DFT results

Ta4Cr3Fe (space group No. 47)
functional: r2SCAN
mean interband ε2 from 800 to 2500 nm: 32

Ag2In2TeS3 (space group C2), holes
functional: r2SCAN with spin–orbit coupling
remark: The undoped crystal's own electrons and holes change the coefficient by 10 μV/K or more up to 10¹⁹ per cm³ at 900 K, and the second set's often at heavier doping and lower temperature too. Those values hang on the gap, and on giving electrons and holes the same relaxation time. r2SCAN usually makes a gap too narrow. HSE06 gives these bands a gap of 1.29 eV
highest power factor over relaxation time (with a coefficient of at least 100 microvolt per K, 300 K): 8.2 ×10¹⁰ W/(m K² s)

Heusler Rh2MnSn (space group Fm-3m)
functional: r2SCAN
nearest neighbours (Rh–Mn): 2.71 Å
nearest neighbours (Rh–Sn): 2.71 Å

BaYCuTe2Se (space group No. 63), missing copper atom (v_Cu), optimal growth conditions for forming the defect
functional: r2SCAN+rVV10 with HSE06 band edges
formation energy with Fermi level in mid gap: 0.18 eV

AgScGeS4 (space group No. 82), cell parameters taken from AgAlGeS4
functional: LDA
lowest optical phonon at the zone centre (negative if imaginary): 36.38 cm⁻¹

MnCr2Se3S (space group Cm)
functional: r2SCAN
remark: without LO-TO splitting
highest zone-center phonon frequency: 334 cm-1

TiGaB (space group No. 187)
functional: PBEsol
volume: 11.9 Å³/atom

orthorhombic LaYO3 (space group Pnma), holes
functional: r2SCAN with spin–orbit coupling
highest power factor over relaxation time (300 K): 19 ×10¹⁰ W/(m K² s)
highest power factor over relaxation time (600 K): 24 ×10¹⁰ W/(m K² s)
highest power factor over relaxation time (900 K): 24 ×10¹⁰ W/(m K² s)

Ti2FePtSb2 (space group No. 122)
functional: HSE06
formation energy: -0.62 eV/atom

AuSe (space group No. 87)
functional: r2SCAN+rVV10
formation energy: -0.01 eV/atom
experiment: AuSe (C2/m): formation enthalpy -9.008 kJ/mol

SnH5C2PO3 (space group Cc)
functional: r2SCAN+rVV10
volume: 11.1 Å³/atom
experiment: volume 11.57 Å³/atom (293 K, diffraction)

C30H40Br2O2S2 (space group No. 2)
functional: r2SCAN+rVV10
nearest neighbours (C–H): 1.08 Å
nearest neighbours (C–O): 1.36 Å
nearest neighbours (C–C): 1.37 Å
nearest neighbours (C–S): 1.72 Å
nearest neighbours (C–Br): 1.89 Å